Computed values

formula & symmetry & case & theory & remark & result & expt. \\
\hline
hcp Ir & P63/mmc & no spin & r2SCAN & - & average volume per atom 14 A^3/atom & Ir (Fm-3m): volume 14.15 Å³/atom (diffraction) \\
Zn$_4$Au$_3$Ag$_4$ & Imm2 & - & r2SCAN & - & unscreened Drude plasma frequency ħω_p 7.21 eV; lowest principal unscreened plasma frequency 6.38 eV; plasmonic quality factor −ε$_1$/ε$_2$ at 633 nm 1.5; solar absorptance of an opaque sample 20 %; daylight transmission at 10 nm thickness 29 %; spectral extent of optical hyperbolicity 0.00 eV & - \\
ordered Na$_2$AgP$_{0.5}$Sb$_{0.5}$ & Amm2 & - & PBEsol & - & formation energy per atom -0.3 eV per atom & - \\
PtPdNb & Cmcm & - & r2SCAN & - & K$_0$ 237 GPa & - \\
LaCO$_3$F & P$\bar{6}$2m & - & r2SCAN & signs depend on the cell's orientation & piezoelectric charge coefficient d11 -11.7 pC/N & - \\
ZnSr$_2$N$_2$ & I4/mmm & vacancy on the N sublattice (VN), growth conditions most conducive to defect formation & r2SCAN with HSE06 band edges & further charges may be stable & E$_f$(q = +1, E$_F$ = E$_{VBM}$) -1.02 eV; E$_f$(q = 0, E$_F$ = E$_{VBM}$) 0.63 eV & - \\
Ni$_7$Fe (100) & Fm$\bar{3}$m & - & r2SCAN & - & surface energy σ 2.6 J/m2 & - \\
VCu$_3$O$_3$ & C2/m & - & r2SCAN+U & the magnetic order is undecided & largest atomic magnetic moment 0.84 μ_B; net magnetization 0.14 T; absolute value of the spin polarization at E$_F$ 73 %; lowest energy among non-FM spin configurations, referenced to FM 0.0 meV per magnetic atom & - \\
layered double perovskite CdBi$_2$Cs$_4$Cl$_{12}$ & - & - & r2SCAN+rVV10 & - & occupied Cd 4d band center relative to the valence band maximum -7.19 eV; Cl 3p PDOS per atom integrated over occupied states 5.6; occupied Cl 3p band center relative to the valence band maximum -1.79 eV & - \\
IrCrYO$_6$ & P$\bar{3}$1c & - & r2SCAN+U and HSE06 & - & largest ω$_{LO}$ among the polar modes 715 cm^-1 & - \\
Ni$_2$Zr$_2$GeSb & I$\bar{4}$2d & - & r2SCAN & - & a 5.998 Å; lattice parameter c 11.95 Å; mass per unit volume 7.638 g/cm^3; mean nearest-neighbor separation 2.556 Å & - \\
β-YSF(0001)/trigonal SrMg$_2$Bi$_2$(0001) junction & - & - & r2SCAN+rVV10 & - & work of separation 0.86 J/m2; closest atomic contact across the interface 1.93 Å; potential step due to the interface dipole 0.46 eV & - \\